DFT results

PET-MAD corrected by r2SCAN, by thermodynamic integration run on cubic perovskite RbMgF3 [Pm-3m] finished: heat of fusion by a potential corrected by DFT = 77.5 kJ/mol, volume change on fusion from a machine-learning potential with DFT corrections = 38.9 %, melting temperature = 1114 K [observed: RbMgF3 (P63/mmc): melting point = 912 °C]
PET-MAD corrected by r2SCAN, by thermodynamic integration run on orthorhombic InLaO3 [Pnma] finished: heat of fusion by a potential corrected by DFT = 88.5 kJ/mol, volume change on fusion from a machine-learning potential with DFT corrections = 9.7 %, melting temperature = 1867 K [observed: melting point = 2150 K (roughly)]
PET-MAD corrected by r2SCAN, by thermodynamic integration run on Zr5AlSb3 [P63/mcm] finished: heat of fusion by a potential corrected by DFT = 244.8 kJ/mol, volume change on fusion from a machine-learning potential with DFT corrections = 9.8 %, melting temperature = 1884 K